Simulation summary

DFT-r2SCAN run on SrAg2S2 (P-3m1), (10-12) surface plane, terminated by S over Ag, from the bulk band edges finished: surface ionization potential (IP) = 4.97 eV
DFT-r2SCAN run on LiNbO3-type ZnSnO3 (R3c) finished: bulk modulus divided by modulus of rigidity = 2.31, longitudinal sound velocity = 6.69 km/s, transverse wave speed c_T = 3.50 km/s, v_m = 3.92 km/s, Debye temperature = 521 K, minimum lattice contribution to the thermal conductivity = 1.5 W/mK
DFT-r2SCAN run on SbP3O9 (C222_1) finished: frequency of the strongest IR mode = 1090 1/cm, IR intensity of the most intense mode = 2145 km/mol, infrared intensity sum = 12056 km/mol, highest infrared-active longitudinal optical mode frequency = 1362 1/cm
DFT-r2SCAN run on SrCoMnN2 (C2/m) finished: net magnetic moment μ = 0.00 μB/atom
DFT (LDA) run on KMnBiCl6 (P312), moments aligned ferromagnetically (remark: doubtful: it relaxed to a cell whose proportions differ from the given one's by over 8%) finished: net magnetic moment μ = 0.56 μB/atom
DFT-r2SCAN run on Mg2AgAlTe4 (I-42m) finished: theoretical lowest direct band-gap energy E_dir = 2.300 eV
HSE06 + spin-orbit coupling run on BaMg2Se3 (Immm), holes finished: thermopower at 600 K for a doping level of 1e+18 cm⁻³ = 506 μV/K, thermopower at 600 K for a doping level of 1e+19 cm⁻³ = 312 μV/K, thermopower at 600 K for a doping level of 1e+20 cm⁻³ = 150 μV/K, thermopower at 600 K for a doping level of 1e+21 cm⁻³ = 120 μV/K
r2SCAN with HSE06 band edges run on SrAlF5 (P2_1/c), O on the F site, site 4e, (x, y, z) = (0.37, 0.01, 0.78), μ limit with the lowest defect E_form finished: charge-state 0 formation energy (E_F at the VB maximum) = 1.74 eV, charge-state -1 formation energy (E_F at the VB maximum) = 5.97 eV
DFT-r2SCAN run on Mg2Ag9Al4 (P-3m1) finished: Ag–Al nearest-neighbor distance = 2.68 Å, smallest silver–silver separation d_min = 2.73 Å, Mg–Ag nearest-neighbor distance = 2.76 Å
DFT-HSE06 run on Ruddlesden-Popper SrLa2Al2O7 (I4/mmm), F on the O site, 2b site (0, 0, 0.5) (remark: further charges may be stable) finished: (1+/0) charge transition level above the VBM = 4.35 eV, (1+/0) charge transition level below the CBM = 0.02 eV
r2SCAN + spin-orbit coupling run on MnNiPd2 (I4/mmm) finished: magnetocrystalline anisotropy coefficient = 2.14 MJ/m³, magnetocrystalline anisotropy energy = 0.37 meV per magnetic atom
r2SCAN on a learned potential's paths run on 2H-YCuO2, Cu vacancy hopping, ion charge: 1, path: the easiest that leads in all three directions finished: activation energy for migration in all three dimensions = 5.97 eV
DFT-r2SCAN run on PdP2O6 (Pmna) finished: conduction-band Fröhlich electron–phonon coupling constant = 4.04, ⟨ħω_LO⟩ = 98 meV
r2SCAN + spin-orbit coupling run on Na2Y(CO3)F3 (Pbca) finished: hole-band spin splitting = 0.00 meV, linear-in-k valence-band spin-splitting parameter = 0.00 eV Å, conduction-band spin splitting Δ_c = 0.00 meV, coefficient α of the linear-in-k spin splitting in the conduction band = 0.00 eV Å
r2SCAN+rVV10 run on La4S2Br3 (P-3m1) finished: formation energy from the elements = -2.15 eV per atom
DFT-r2SCAN run on La2Ni9Ge (Cmmm) finished: m(La) = -0.04 Bohr magnetons
DFT-r2SCAN run on MoRh2Ir (Ama2) finished: Fermi-level density of states = 0.72 per eV per atom
DFT-r2SCAN run on Sr(NO2)2·H2O (P2_1) finished: energy above the convex hull = 103 meV per atom, cohesion energy = 4.15 eV per atom, ρ = 2.65 g/cm³ [experiment: Sr(NO2)2(H2O) (phase not stated): density = 2.408 g/cm³ (273 K)]
DFT-PBEsol run on Nb15Fe16Sb16 (I-43m) (remark: the magnetic order is undecided) finished: net magnetic moment μ = 0.00 μB/atom
r2SCAN+rVV10 run on HgSnCl4 (C2/c) finished: formation energy from the elements = -1.01 eV per atom
DFT-HSE06 run on Ag3AsS4 (Pmn2_1) finished: volume = 23.1 Å3/atom [experiment: volume = 22.33 Å³/atom (diffraction)]
DFT-r2SCAN run on Ba8Ag2Al (Cm) finished: formation energy from the elements = -0.06 eV per atom
DFT-r2SCAN run on LiMgN3O6 (R3m) finished: lowest optical-branch frequency at the BZ center (negative for an imaginary mode) = 100.1 1/cm, mean high-frequency relative permittivity = 2.594, long-wavelength index of refraction (isotropic average) = 1.611, refractive index difference n_e − n_o = 0.133
BLYP run on Ir2CoZn (C2/m), spins parallel (remark: doubtful) finished: volume = 14.2 Å3/atom
DFT-r2SCAN run on K3Pu2TiS6 (C2/m) finished: magnitude of the Pu spin magnetic moment with spin-orbit coupling = 4.54 Bohr magnetons, magnitude of the Ti spin magnetic moment with spin-orbit coupling = 0.87 Bohr magnetons, net spin moment μ_S from a spin-orbit calculation = 10.69 μB per formula unit
DFT-r2SCAN run on KCaLaH6 (P-6) finished: energy above the convex hull = 17 meV per atom, cohesion energy = 2.90 eV per atom, ρ = 2.97 g/cm³
DFT-HSE06 run on Sr3Cu3(PO4)4 (C2/c), (100) surface, ending in O over Sr, from the bulk band edges finished: surface ionization potential (IP) = 6.47 eV
DFT-r2SCAN run on SrIn6 (P4/nbm) finished: mean Bader effective charge Q_B of Sr = 1.37 e, mean Bader effective charge Q_B of In = -0.23 e
r2SCAN + spin-orbit coupling run on Fe2RhPd5 (Pbam) finished: spin magnetization = 0.99 T
DFT-r2SCAN run on K9Y3Si12O32F2 (P-1) finished: stiffness matrix element C45 = 1.6 GPa, stiffness matrix element C46 = -2.7 GPa, stiffness matrix element C56 = 1.8 GPa
r2SCAN+rVV10 run on Pd2Si(11-21) on top of GdScO3(110) (remark: this method failed a lab check: work of separation) finished: work of interfacial separation = 1.37 J/m²
r2SCAN+rVV10 run on NpBr3 (P6_3/m) finished: theoretical direct gap E_g^dir = 2.00 eV, theoretical band gap in the presence of spin-orbit coupling = 1.76 eV